Simulation summary

Calculations on monoclinic Au3Co2NiO6 (space group C2/m) with DFT (LDA) (remark: not the ground state) yield a density of states within about 0.4 eV of the Fermi level of 0.461 states/eV per atom, a spin polarisation near the Fermi level of 21.80 % and a largest spin moment on one atom of 0.691 μB.
With DFT-r2SCAN, we obtain for Ti3Pt2Ni (space group P21/m) (remark: doubtful: it relaxed to a cell whose proportions differ from the given one's by over 8%) a density of states within about 0.4 eV of the Fermi level of 0.770 states/eV per atom, a shear modulus (Hill average) of 47.46 GPa, a Young's modulus (Hill average) of 130.0 GPa, a Poisson's ratio (Hill average) of 0.370, a longitudinal speed of sound in a polycrystal of 4.617 km/s and a transverse speed of sound in a polycrystal of 2.100 km/s.
Calculations on orthorhombic NiAg8In5 (space group Amm2) with OFR2 yield a density of states within about 0.4 eV of the Fermi level of 0.346 states/eV per atom.
With TM, we obtain for tetragonal HfCo2B2 (space group I4/mmm) a density of states within about 0.4 eV of the Fermi level of 0.420 states/eV per atom.
Calculations on orthorhombic Y2Pd3RhGe4 (space group C222) with DFT-HSE06 yield a density of states within about 0.4 eV of the Fermi level of 0.376 states/eV per atom.
Calculations on Ga on the Al site (Ga_{Al}) (2-fold site) in tetragonal RhAl3 (space group P42/mnm) (substitution level 1/24) with r²SCAN+rVV10 yield a density of states within about 0.4 eV of the Fermi level of 0.199 states/eV per atom.
Calculations on Hf on the Zr site (Hf_{Zr}) (site 2 of 2) in rhombohedral ordered Zr0.8Ti0.2N (space group R-3m) (Hf doping level: 8.33%) with vdW-DF yield a density of states within about 0.4 eV of the Fermi level of 0.362 states/eV per atom.
Calculations on tetragonal Ta8Ge3C (space group P422) with DFT-r2SCAN yield a density of states within about 0.4 eV of the Fermi level of 0.471 states/eV per atom.
With DFT-PBEsol, we obtain for a neutral Hf vacancy (V_{Hf}) in a sheet of HfZrNbS6 (36 atoms/cell) a density of states within about 0.4 eV of the Fermi level of 0.094 states/eV per atom.
With DFT-r2SCAN, we obtain for trigonal NbCrMo2C2N2 (space group P-3m1) (under uniaxial strain of -1.5% in the [11-20] direction) a density of states within about 0.4 eV of the Fermi level of 0.371 states/eV per atom, an energy relative to the unstrained cell of 3.322 meV/atom and a uniaxial stress, positive in tension of -7.162 GPa.
Calculations on a neutral Ta-on-Mo antisite (site 1 of 4) in TaMo4CN4 (space group P3m1) (40-atom cell) with DFT-HSE06 yield a density of states within about 0.4 eV of the Fermi level of 0.319 states/eV per atom.
With AM05, we obtain for Pb substituting for Al (next to 5 Al, 4 Co and 1 Sc) in ScCo4Al8 (space group Immm) (1 in 16) a density of states within about 0.4 eV of the Fermi level of 0.701 states/eV per atom.
With DFT-PBEsol, we obtain for neutral Nb on the Pt site (Nb_{Pt}) in orthorhombic Nb4Pt (space group Fmmm) (35 atoms/cell) a density of states within about 0.4 eV of the Fermi level of 0.973 states/eV per atom.
Calculations on Ag on the Mo site (Ag_{Mo}) (site 2 of 3) in trigonal Nb2W2Mo3C7 (space group P3m1) (Ag doping level: 11.1%) with DFT-r2SCAN yield a density of states within about 0.4 eV of the Fermi level of 0.358 states/eV per atom.
Calculations on beta-zirconium monosilicide with optB88-vdW yield a density of states within about 0.4 eV of the Fermi level of 0.340 states/eV per atom.
Calculations on neutral Nb on the Zr site (Nb_{Zr}) (site 1 of 3) in tetragonal Zr3Nb3C2N4 (space group P4mm) (48 atoms/cell) with DFT-r2SCAN yield a density of states within about 0.4 eV of the Fermi level of 0.365 states/eV per atom.
Calculations on vanadium on the W site in trigonal Nb5WC3 (space group P3m1) (substitution level 1/4) with DFT-r2SCAN yield a density of states within about 0.4 eV of the Fermi level of 0.400 states/eV per atom.
With DFT-r2SCAN, we obtain for trigonal Mo2Al (space group P-3m1) a density of states within about 0.4 eV of the Fermi level of 0.473 states/eV per atom and a highest zone-centre vibration of the computed cell of 371.8 cm⁻¹.
Calculations on orthorhombic CoPdPt3Ni4 (space group Fmm2) with DFT-r2SCAN yield a density of states within about 0.4 eV of the Fermi level of 0.985 states/eV per atom, a spin polarisation near the Fermi level of -60.81 %, a largest spin moment on one atom of 2.175 μB and an energy of mixing from CoPt4Ni4 and CoPd4Ni4 in the I4/mmm structure of -5.020 meV/atom.
Calculations on L12-ordered CrPt3 with LDA (VWN) yield a density of states within about 0.4 eV of the Fermi level of 1.118 states/eV per atom, a spin polarisation near the Fermi level of 61.81 % and a largest spin moment on one atom of 2.597 μB. As measured, CrPt3 (Pm-3m) has an ordered moment of 2.88 μB (for Cr, polarized neutron diffraction).
Calculations on Ca6Pd5Ag (space group Cmmm) with GAM yield a density of states within about 0.4 eV of the Fermi level of 0.409 states/eV per atom.
With SOGGA, we obtain for neutral Ti on the Ga site (Ti_{Ga}) in trigonal Ti2Ru3Ga (space group P-3m1) (36 atoms/cell) a density of states within about 0.4 eV of the Fermi level of 0.528 states/eV per atom.
With DFT (LDA), we obtain for C on the N site (C_{N}) in antiperovskite Fe3PtN (C doping level: 25%) a density of states within about 0.4 eV of the Fermi level of 1.154 states/eV per atom, a spin polarisation near the Fermi level of -18.77 %, a net spin moment of the cell of 26.05 μB and a largest spin moment on one atom of 1.942 μB.
With DFT-PBEsol, we obtain for Au on the Pt site (Au_{Pt}) in cubic PtCu3 (space group Pm-3m) (substitution level 1/8) a density of states within about 0.4 eV of the Fermi level of 0.421 states/eV per atom.